LaY3O6 (space group Ia-3, no. 206), interstitial C atom (C_i) by r2SCAN, against HSE06's band edges -> defect's donor level, below the conduction-band bottom 1.74 eV, defect's deepest level, from the nearer band edge 2.50 eV
amorphous Si56Al37Zr7 oxynitride with 6% N by r2SCAN+rVV10 (remark: a learned potential made the glass) -> harmonic heat capacity (100 K) 0.234 J/(g K), harmonic heat capacity (150 K) 0.384 J/(g K), harmonic heat capacity (200 K) 0.513 J/(g K), harmonic heat capacity (250 K) 0.620 J/(g K), harmonic heat capacity (300 K) 0.709 J/(g K), harmonic heat capacity (400 K) 0.838 J/(g K)
SrGa2Ge2O8 (space group P21/c), F on O's site, site 4e at 0.42 0.2 0.58 by r2SCAN with HSE06 band edges -> unpaired electrons (charge +1) 0.00, unpaired electrons (charge 0) 1, unpaired electrons (charge -1) 0.00
BaLa4Mn5O15 (space group C2/m, no. 12) by HSE06 hybrid DFT -> calculated band gap 0.0 eV
BaAu4Si (space group Cmcm, no. 63) by r2SCAN meta-GGA -> permittivity at 633 nm (ε1) -8.7, permittivity at 633 nm (ε2) 15
Sr2InTaO6 (space group I4/m), self-trapped hole by r2SCAN meta-GGA (remark: The perfect crystal gains by a distortion that a defect or a carrier set off in another calculation, so it is probably unstable at 0 K, and these numbers are for the undistorted form) -> level above valence band 1.90 eV, hopping barrier 0.26 eV
BaCu3V2O8(OH)2 (space group C2/m, no. 12) by r2SCAN meta-GGA -> volume 12 Å³ per atom; vs experiment: volume = 11.64 Å³/atom (diffraction)
IrAlO4 (space group I41md, no. 109), +2% uniaxial strain along [110] by optB88-vdW -> density of states within about 0.4 eV of the Fermi level 0.332 states/eV per atom
antiperovskite Ca3BiN (space group Pm-3m), (100) surface by r2SCAN meta-GGA (remark: on (100), nearest to Ca and N) -> barrier to splitting adsorbed H2 in r2SCAN 0.01 eV, transition-state energy for splitting H2 in r2SCAN -0.11 eV, energy of H2's fragments side by side in r2SCAN -2.25 eV
ordered Sn0.8Ge0.2Te (space group I4, no. 79) by r2SCAN+rVV10 -> mean Bader basin volume (Sn) 25.7 Å³, mean Bader basin volume (Ge) 22.0 Å³, mean Bader basin volume (Te) 36.8 Å³
rutile tin dioxide (space group P42/mnm, no. 136), Mo replacing Sn (MoSn) by r2SCAN with HSE06 band edges (remark: further charges may be stable) -> emission width at 300 K (hole capture at charge +1) 0.60 eV
Ba2Cu7(AsO4)6 (space group P-1), at 300 K by r2SCAN meta-GGA -> lattice thermal conductivity (a) 2.2 W/(m K), lattice thermal conductivity (b) 1.6 W/(m K), lattice thermal conductivity (c) 1.9 W/(m K)